DFT results

Compound & Space group & Case & experiment & Functional & Remark & Result \\
\hline
Nb6InBi & Pm-3 & - & - & r²SCAN & - & density of states at the Fermi energy including spin-orbit interaction 1.42 per eV per atom \\
Pd3Zn5 & Cmmm & (221) surface, ending in PdZn over PdZn3 & - & r²SCAN & - & vacuum work function 4.7 eV \\
rhombohedral As₉In₈Lu & R3m & two solute atoms far from each other & - & r2SCAN+SOC & doubtful: it includes the strain energy of another functional's geometry & pair interaction energy (negative = attractive) -0.016 eV \\
CaHgO2 & R-3m & electrons & - & r2SCAN+SOC & - & Seebeck coefficient S at T = 900 K and doping concentration 1e+18 cm⁻³ -757 μV K⁻¹; Seebeck coefficient S at T = 900 K and doping concentration 1e+19 cm⁻³ -559 μV K⁻¹; Seebeck coefficient S at T = 900 K and doping concentration 1e+20 cm⁻³ -361 μV K⁻¹; Seebeck coefficient S at T = 900 K and doping concentration 1e+21 cm⁻³ -173 μV K⁻¹ \\
orthorhombic BaO₁₆Ta₆ & Amm2 & - & - & r²SCAN & - & calculated lowest direct bandgap including spin-orbit interaction 3.48 eV \\
hexagonal CaPt₅(112̄0) slab & P6/mmm & - & - & r²SCAN & - & E_surf 1.7 J/m² \\
CaAu2P4 & Fddd & - & - & r²SCAN & - & mean atomic volume 22 Å³ per atom \\
tetragonal Ca₅OSn₃ & I4/mcm & - & - & r²SCAN & - & Sn 5s PDOS per atom integrated over occupied states 1.7; centroid of the occupied Sn 5s PDOS (E_F = 0) -6.66 eV; Sn 5p PDOS per atom integrated over occupied states 3.9; centroid of the occupied Sn 5p PDOS (E_F = 0) -1.19 eV; O 2p PDOS per atom integrated over occupied states 5.4; centroid of the occupied O 2p PDOS (E_F = 0) -3.65 eV \\
YVB4 & Pbam & - & - & r²SCAN & - & L* (CIELAB colour) 74; redness (a*) -1; CIELAB yellow-blue coordinate b* 1; chroma in the CIE L*a*b* colour space 1 \\
interphase boundary between Au and Re & - & - & - & r²SCAN & - & γ_int 1.239 J/m²; ideal work of adhesion 2.387 J/m² \\
monoclinic BrClH₂O₂Rb₄ & Pm & - & - & r²SCAN & - & lowest zone-centre optic mode frequency (negative when imaginary) 40.33 cm^-1; orientationally averaged electronic relative permittivity ε_r,∞ 2.364; directionally averaged long-wavelength refractive index 1.538 \\
Cd2HgS2Te & Imm2 & - & - & LDA & - & lowest zone-centre optic mode frequency (negative when imaginary) 29.59 cm^-1 \\
orthorhombic CoN₂Ti₄ & Cmcm & - & - & r²SCAN & - & net spin moment 0.0 μB per atom \\
tetragonal Al₂Ru₅TiW₂ & P4/mmm & - & - & GGA-PBEsol & - & lowest zone-centre optic mode frequency (negative when imaginary) 61.37 cm^-1 \\
HfVSi2O7 & C2 & - & - & r2SCAN+U & - & pressure derivative of the band gap -26.0 meV/GPa; calculated band gap volume deformation potential 4.19 eV; calculated logarithmic volume derivative of the minimum direct bandgap 4.23 eV; log-log slope of magnetic moment versus volume 0.05; bulk modulus (K) 161 GPa \\
monoclinic ErMo₂O₉Sb & C2/c & - & - & r²SCAN & 4f levels left out & energy above the convex hull 0.0 meV per atom; calculated density 5.22 g/cm³; energy of formation including the spin-orbit interaction -2.392 eV/atom \\
hexagonal CGaHf₂ & P6₃/mmc & - & - & GGA-PBEsol & - & elastic stiffness coefficient c33 266.6 GPa; elastic stiffness coefficient c44 103.3 GPa; VRH Poisson's ratio 0.210; longitudinal sound speed in the polycrystalline material 5.064 km/s; transverse elastic wave velocity in the polycrystal 3.067 km/s; elastic Debye temperature θ_D 401.3 K \\
amorphous 44.6Al₂O₃–20.7K₂O–26.4SiO₂–8.3SrO (mol%) & - & - & - & r2SCAN+rVV10 & a learned potential made the glass & mean Born effective charge of aluminum 2.47 e; mean Born effective charge of potassium 1.17 e; mean Born effective charge of oxygen -1.70 e; mean Born effective charge of silicon 2.98 e; mean Born effective charge of strontium 2.35 e \\
rhombohedral VS₂ (vanadium disulfide) & R3̄m & - & - & r2SCAN+rVV10 & - & DOS near E_F (about ±0.2 eV) 0.328 states/eV per atom; Fermi-surface average of v_F 1.635 10⁵ m/s; electron spin polarization in an energy window around E_F 56.42 %; largest on-site spin moment 1.078 μ_B \\
orthorhombic YbCrO₃ (ytterbium chromite) & Pnma & (1 0 0) facet, top layer 2 O, then Yb, from the bulk band edges & - & r²SCAN & - & surface electron affinity (EA) 4.8 eV \\
monoclinic As₂Ba₆ClI₃ & C2/m & - & - & r2SCAN+rVV10 & - & mean atomic volume 39 Å³ per atom \\
rhombohedral I₆Na₂SbTl & R3 & neutral V_Na defect (site 1 of 2), 30-atom host supercell & - & optPBE-vdW & doubtful: the moment doesn't fit the electron count, so bands are partly filled on this k-mesh & net μ_spin per cell 0.556 μ_B; largest on-site spin moment 0.081 μ_B \\
monoclinic Al₃Ca₂GaIr₂ & Cm & - & - & r²SCAN & - & elastic modulus c11 88.0 GPa; elastic modulus c12 18.0 GPa; elastic modulus c13 28.8 GPa; elastic modulus c22 155 GPa; elastic modulus c23 70.5 GPa; elastic modulus c33 122 GPa \\
hexagonal GeMnPd & P6̄2m & - & net moment 1.17 μB/atom (at 6 K) & r²SCAN & - & net spin moment 1.2 μB per atom \\